Simulation summary

Crystal & Symmetry & System & Theory & Result & measured \\
\hline
ZnBC & P-6m2 & - & PBEsol & density of states within about 0.2 eV of the Fermi level 0.274 states/eV per atom & - \\
α-Ca & - & +1% (111) biaxial strain & AM05 & density of states within about 0.2 eV of the Fermi level 1.299 states/eV per atom; mean Fermi velocity 3.742 10⁵ m/s; Drude plasma energy (along c) 4.028 eV; resistivity times mean free path, ρλ (mean over directions) 12.74 10⁻¹⁶ Ω m²; resistivity times mean free path, ρλ (in the basal plane) 13.12 10⁻¹⁶ Ω m²; resistivity times mean free path, ρλ (along c) 12.04 10⁻¹⁶ Ω m² & - \\
Lu & P63/mmc & - & PBE & density of states within about 0.2 eV of the Fermi level 1.703 states/eV per atom; mean Fermi velocity 3.039 10⁵ m/s & - \\
TaMo$_3$N$_4$ & P$\bar{6}$m2, #187 & - & WC & density of states within about 0.2 eV of the Fermi level 0.329 states/eV per atom & - \\
ThSi2 & I41/amd & (110) surface, 7.2 Å film & r2SCAN & density of states within about 0.2 eV of the Fermi level 0.480 states/eV per atom & - \\
WMoC & P3m1, #156 & - & PBEsol & density of states within about 0.2 eV of the Fermi level 0.474 states/eV per atom; mean Fermi velocity 6.438 10⁵ m/s; shear modulus (Hill average) 164.7 GPa; Young's modulus (Hill average) 420.7 GPa; elastic constant C11 532.1 GPa; elastic constant C12 149.6 GPa & - \\
MnPdGe (10$\bar{1}$0) surface & P$\bar{6}$2m, #189 & d$_{slab}$ = 16.3 Å & PBEsol & density of states within about 0.2 eV of the Fermi level 0.422 states/eV per atom; spin polarisation near the Fermi level -27.09 %; largest spin moment on one atom 3.541 μB & - \\
HfZr2CN2 & I4mm & - & PBE & density of states within about 0.2 eV of the Fermi level 0.248 states/eV per atom & - \\
hcp Sc & - & - & PBEsol & density of states within about 0.2 eV of the Fermi level 1.940 states/eV per atom; shear modulus (Hill average) 34.51 GPa; Young's modulus (Hill average) 86.21 GPa; elastic constant C11 106.9 GPa; elastic constant C12 38.78 GPa; elastic constant C13 29.61 GPa & shear modulus 28.8 GPa (296 K, low reliability), Young's modulus 75.2 GPa (298 K), C11 99.3 GPa (α, hcp, 300 K), C12 39.7 GPa (295 K, measured values compiled by Hearmon), C13 29.4 GPa (295 K, measured values compiled by Hearmon) \\
C15 Laves phase BaRh$_2$ & - & - & r2SCAN+SOC & density of states within about 0.2 eV of the Fermi level 1.126 states/eV per atom & - \\
fcc Ir & Fm-3m & at 8 GPa & r2SCAN & density of states within about 0.2 eV of the Fermi level 0.864 states/eV per atom; mean Fermi velocity 8.302 10⁵ m/s & - \\
SbBN$_2$ & P$\bar{4}$m2, #115 & - & SCAN & density of states within about 0.2 eV of the Fermi level 0.523 states/eV per atom; mean Fermi velocity 4.314 10⁵ m/s & - \\